We ran PBE on YCo4B [P6/mmm] and found that its maximum local moment m_max is 1.66 Bohr magnetons, its saturation magnetization is 0.57 T, its abs(P(EF)) is 69 % and its lowest energy among non-FM spin configurations, referenced to FM is 22 meV per magnetic atom. In the lab, it shows an ordered moment of 1.6 μB (for Co, the larger of two different cobalt moments) and a saturation moment per atom of 0.442 μB (CeCo4B type, 4.2 K).
We ran r²SCAN+U on Li9Fe5O14 [P-1] and found that its maximum local moment m_max is 3.80 Bohr magnetons, its saturation magnetization is 0.00 T and its lowest energy among non-FM spin configurations, referenced to FM is -32 meV per magnetic atom.